Simulation summary

* V6RhGa [Pm-3], -0.75% (110) biaxial strain: PET-OMAD-S (machine-learned potential) strain energy Es 1.324 meV/atom, mean in-plane stress (negative in compression) -2.200 GPa
* amorphous O71.43Ta28.57, point defect Cl_O, arithmetic mean over sites: DFT-r2SCAN (remark: the same calculation in HSE06 failed its lab check; a learned potential made the glass) (+1/0) defect level above the top of the valence band 3.69 eV, (0/−1) defect level above the top of the valence band 3.56 eV, (+1/−1) defect level above the top of the valence band 3.62 eV
* Sr5Bi2Te2S6 [P-3m1]: r2SCAN+rVV10 and r2SCAN electron Fröhlich parameter αe 1.30, electron polaron stabilization energy 33 meV, Fröhlich α (holes) 3.40, binding energy of the hole polaron 88 meV, mean energy of the longitudinal polar phonons 23 meV
* Cs4RbTh10Ga24 [Pmm2]: r2SCAN+rVV10 ΔEf -0.58 eV/atom
* YCrTeO6 [P-31c]: DFT-HSE06 total magnetic moment per atom 0.00 Bohr magnetons per atom
* Ba2BiO4 [P1]: r2SCAN + spin-orbit coupling (remark: The undoped crystal's own electrons and holes change the coefficient by 10 μV/K or more up to 10¹⁹ per cm³ at 300 K, up to 10²⁰ at 600 K and up to 10²⁰ at 900 K, and the second set's often at heavier doping and lower temperature too. Those values, of which some even have their sign reversed, hang on the gap, and on giving electrons and holes the same relaxation time. r2SCAN usually makes a gap too narrow. HSE06 gives these bands a gap of 0.59 eV) Seebeck coefficient α (undoped, direction of maximum σ, T = 300 K) -180 uV/K, Seebeck coefficient α (undoped, direction of maximum σ, T = 600 K) -120 uV/K, Seebeck coefficient α (undoped, direction of maximum σ, T = 900 K) -101 uV/K, Seebeck coefficient S of the undoped material at 300 K along the axis of second-highest conductivity -158 uV/K, Seebeck coefficient S of the undoped material at 600 K along the axis of second-highest conductivity -105 uV/K, Seebeck coefficient S of the undoped material at 900 K along the axis of second-highest conductivity -93 uV/K
* FeRuCo8Cu6 [Fmmm]: SevenNet-0 (machine-learned potential) ΔEf 0.17 eV/atom
* Sc2NiAl4Ge2 [I4/mmm]: PBEsol+DMFT largest paramagnetic-state d-shell local moment at long times 0.019 Bohr magnetons, largest unscreened (instantaneous) d-shell local moment 0.942 Bohr magnetons, quasiparticle mass enhancement 1.011
* SrSO4 (strontium sulfate) [Pnma]: DFT-r2SCAN electron effective mass me* along the a direction 0.48 m_0, conduction-band effective mass along b 0.51 m_0, electron effective mass along [001] 0.51 m_0
* Li4CuP6O18 [P1]: r2SCAN+U energy above the convex hull 37 meV/atom, mass density 2.40 g cm⁻³
* Co4Zn [I4/m]: DFT-r2SCAN maximum local magnetic moment 1.86 Bohr magnetons, spontaneous magnetization 1.44 T, absolute spin polarisation at the Fermi level 54 %, E(lowest non-FM order) − E(FM) 160.5 meV per magnetic atom
* MnNiPd6 [P4/mmm]: r2SCAN + spin-orbit coupling orbital moment per Mn atom (M ∥ c) 0.006 Bohr magnetons, orbital moment per Ni atom (M ∥ c) 0.106 Bohr magnetons, orbital contribution to the Mn magnetic moment with spins oriented along the a axis 0.007 Bohr magnetons, orbital contribution to the Ni magnetic moment with spins oriented along the a axis 0.117 Bohr magnetons
* LaPd2Au [Pmma]: DFT-r2SCAN bandwidth of hyperbolic dispersion 0.00 eV, interband ε2 averaged over 800–2500 nm 36
* PbHfO3 (lead hafnate) [P4mm]: DFT-PBEsol mean atomic volume 14.0 Å³ per atom [experimental value: PbHfO3 (Pbam): volume = 14.10 Å³/atom (100 K, diffraction)]
* Al2MoO6 [P42/mnm], interstitial Al: r2SCAN with HSE06 band edges (remark: further charges may be stable) E_ZPL (hole capture, initial charge +2) 1.49 eV, relaxation energy E_rel (hole capture, initial charge +2) 0.86 eV, mean phonon energy ħω for hole capture at q = +2 82 meV, lower-bound Huang-Rhys factor for capture of a hole by the defect with charge +2 10.6, classical hole capture barrier from the configuration coordinate diagram (initial charge +2) 0.11 eV
* HfV2AlIn3 [Fmm2]: DFT-PBEsol DOS near EF (about ±0.4 eV) 0.622 states/eV per atom, Hill-averaged shear modulus GH 57.89 GPa, E_Hill 149.9 GPa, maximum zone-centre phonon frequency ω_max of the modelled cell 323.3 cm-1, ΔH_mix relative to HfV2In4 (I4/mmm) and HfV2Al4 (I4/mmm) 16.29 meV/atom, νH 0.294
* CsCuSiS3 [C2/m]: r2SCAN+rVV10 mass density 3.32 g cm⁻³, ΔE vs. competing phases 47 meV/atom, E_coh 4.08 eV/atom
* RbPtAg [Pc]: DFT-r2SCAN mass density 8.28 g cm⁻³, E_coh 3.19 eV/atom, N(EF) 0.17 per eV per atom
* CoTi2O2(PO4)2 [P21/c]: r2SCAN+U and HSE06 ε_inf 3.66, ionic contribution to the dielectric constant 7.92, refractive index 1.91, birefringence Δn 0.161, normal-incidence reflectance below the band gap 0.098, electronic part of the polarisability (αel) 19.5 Å³ per formula unit
* Zr3Co2Ir [Cmmm]: DFT-r2SCAN Co atomic magnetic moment μ(Co) 1.63 Bohr magnetons, Ir atomic magnetic moment μ(Ir) 0.17 Bohr magnetons
* delafossite AgScO2 [R-3m]: r2SCANh, of the electrons alone, at long wavelengths birefringence Δn 0.090, refractive index 2.232
* Y2Ru3PtSi4 [P-4m2]: DFT-r2SCAN elastic constant C11 290 GPa, elastic constant C12 122 GPa, elastic constant C13 102 GPa, elastic constant C33 262 GPa, elastic constant C44 91.9 GPa, elastic constant C66 132 GPa
* KHf2SbS6 [P-31m], temperature: 600, bands: hse06, doping: 21: Boltzmann transport at a constant relaxation time (r2SCAN's bands fitted to HSE06's, with spin-orbit coupling) S (p-type, 10²¹ cm⁻³, 600 K, constant τ) 107 uV/K, conductivity mass for p-type doping of 10²¹ cm⁻³ at 600 K 1.22 m_0, Fermi surface complexity factor at a hole concentration of 10²¹ cm⁻³ and 600 K 2.0, power factor S²σ at optimal hole doping at 600 K for a relaxation time of 10 fs 35.2 μW/(cm K²), (S²σ)_max for hole doping along the highest-PF axis (CRTA, τ = 10 fs, T = 600 K) 52.6 μW/(cm K²), p-type PF_best/PF_worst at 600 K and the optimal doping for the best axis 83.6
* Ga6PAs2Sb3 [Cm], point defect Sb_As (q = 0) (site 2 of 2), 36-atom cell, chemical potentials of the pure elements: DFT-HSE06 (remark: doubtful: it includes the strain energy of another functional's geometry) energy of formation 0.59 eV
* BaCuBiSb [P4/nmm]: r2SCAN+rVV10 400–700 nm absorption cross section per volume of a sphere in water in the small-particle limit 23 μm²/μm³, 700–1350 nm absorption cross section per volume of a sphere in water in the small-particle limit 3.9 μm²/μm³
* K3NpSb2Te6 [C2/m]: r2SCAN+rVV10 me* (DOS) 1.2 m_0, effective density of states in the conduction band at 300 K 3.2e+19 per cm³, ΔE to next CB (same spin) 0.11 eV, hole eff. mass 38 m_0, valence band DOS mass 12 m_0, effective density of states in the valence band at 300 K 1e+21 per cm³
* Ag2Sn [C2/c]: DFT-r2SCAN mean atomic volume 19.9 Å³ per atom
* SrEuI2F2 [P4mm]: r2SCAN+rVV10 shifted to the HSE06 gap long-wavelength refractive index 1.84, ε_inf 3.40, optical constant n at 589 nm 1.88, double refraction at long wavelengths 0.061, optical anisotropy Δn (589 nm) 0.067, Abbe number 31
* CaAgNiF6 [C2/c]: r2SCAN+U elastic constant C46 -2.6 GPa
* CsSnFBr2 [P21/m]: DFT-PBEsol (remark: doubtful: two programs disagree under PBEsol) min. optical phonon freq. at Γ (imag. as negative) 31.86 cm-1
* cubic LuCu5, (111) face, outermost layer Cu, subsurface Cu and Lu and, on the other side, outermost layer 3 Cu, subsurface Lu: DFT-r2SCAN averaged surface energy E_surf 1.57 J/m^2, mean direction-averaged surface stress (tensile positive) 0.4 N/m
* BaSrSi [F-43m], point defect v_Si (q = 0), periodic cell with 24 atoms: DFT-PBEsol (remark: doubtful: the moment doesn't fit the electron count, so bands are partly filled on this k-mesh) net spin magnetic moment per cell 1.484 Bohr magnetons, max. atomic spin moment ms 0.033 Bohr magnetons